crystal; space group; case; theory; remark; result; experimental value
tetragonal cerium gold antimonide (CeAuSb2); P4/nmm, tetragonal; -; r2SCAN+rVV10; -; resistivity times mean free path along worst axis 79.1 ×10⁻¹⁶ Ω m²; -
Si2Se3S; Cm; -; r2SCAN+rVV10 and r2SCAN; -; "strongest Raman line 297 cm-1; strongest Raman line percent of area 37; strongest Raman line efficiency 1000 ×10⁻⁹ per cm per sr; total Raman efficiency 2700 ×10⁻⁹ per cm per sr; mean electronic permittivity 4.55"; -
CaPu(BO3)2; R-3; -; DFT-r2SCAN; -; "sizes of spin moments (with spin-orbit coupling, Pu) 3.44 μB; net spin moment (with spin-orbit coupling) 3.85 μB per formula unit"; -
rhombohedral potassium gadolinium telluride (KGdTe2); R-3m, rhombohedral; -; r2SCAN+SOC; -; calculated band gap 0.99 eV; -
trigonal Y3TeI7; P3m1, trigonal; -; r2SCAN shifted to the HSE06 gap with spin–orbit coupling; -; "calculated onset above band gap 0.12 eV; onset of direct absorption at 10 per μm 3.22 eV; direct absorption at 589 nm 0.00 per μm; efficiency of an ideal solar cell 0.5 μm thick by direct absorption 6.8 %"; -
hexagonal ZnS(10-10) [4H polytype] on Cu2MgSiS4(010); -; -; r2SCAN+rVV10 with HSE06 band edges; -; "valence offset (film less substrate) -0.49 eV; conduction offset (film less substrate) -0.16 eV"; -
Cu(111)/SnSe(010) (Cmcm) interface; -; -; r2SCAN+rVV10; this method failed a lab check: work of separation; work of separation 1.13 J/m²; -
tetragonal intermetallic SrScAg2; P4/mmm, tetragonal; -; DFT-r2SCAN; -; "unscreened plasma energy of free electrons 4.55 eV; least unscreened plasma energy over polarisations 3.95 eV; lowest plasmon 10.38 eV; plasmonic quality −ε1/ε2 at 633 nm 0.11; sunlight absorbed by an opaque piece 41 %; daylight through a 10 nm film 41 %"; -
trigonal BaSrCaMgSi2O8; P3m1, trigonal; -; DFT-r2SCAN; -; "elastic constant (C11) 197 GPa; elastic constant (C12) 71.3 GPa; elastic constant (C13) 52.7 GPa; elastic constant (C33) 270 GPa; elastic constant (C44) 62.9 GPa; elastic constant (C14) -1.1 GPa"; -
monoclinic lanthanum tantalum oxide (LaTaO4); C2/c, monoclinic; -; DFT-r2SCAN; -; "shear modulus 59 GPa; Young's modulus 154 GPa"; -
tetragonal intermetallic HfNbIn2; P4/mmm, tetragonal; -; DFT-r2SCAN; -; "colour CIELAB (L*) 74; colour CIELAB (a*) 3; colour CIELAB (b*) 4; colour CIELAB (C*) 5"; -
MnCrF4; P21/c; -; r2SCAN+U; -; volume 13.1 Å³ per atom; -
tetragonal intermetallic TaW5Mo2; I4/mmm, tetragonal; V_W^{0} defect (next to 8 W), 32-site supercell, all Δμ = 0 relative to the elemental phases; LAK; doubtful: it includes the strain energy of another functional's geometry; defect formation energy 4.30 eV; -
ilmenite CoTiO3; -; -; PBEsol+U; -; "electronic permittivity 6.60; ionic permittivity 16.2; refractive index 2.57; birefringence 0.196; reflectance below the gap 0.193; electronic polarisability 7.91 Å³ per formula unit"; electronic permittivity 5.18 (ilmenite, single crystal, in the basal plane, 300 K, far-infrared reflectivity fit)
Sc2H2Br3Cl; P3m1; -; r2SCAN+rVV10; -; energy of formation -1.62 eV per atom; -
a-AgGeSbSe (atomic ratio Ag:Ge:Sb:Se = 7:7:25:61); -; -; r2SCAN+rVV10; "a learned potential made the glass; this method failed its lab check; its conductivities tend to be low"; Allen-Feldman thermal conductivity (600 K) 0.168 W/(m K); -